DFT results

## Sc2Ni3Si (P63/mmc)
DFT-r2SCAN results
lattice constant a: 4.967 Å
lattice constant c: 7.649 Å
density: 5.976 g/cm3
mean NN distance: 2.518 Å
shortest interatomic distance: 2.396 Å

## O'3-sodium nickel dioxide (C2/m)
PBE+D3 results
lattice constant a: 5.392 Å
lattice parameter b: 2.842 Å
lattice constant c: 5.535 Å
∠(a, c): 111.02 deg
lab value: a = 5.319, b = 2.845, c = 5.583 Å (Rietveld refinement of powder X-ray and neutron diffraction, on the paper's own axes)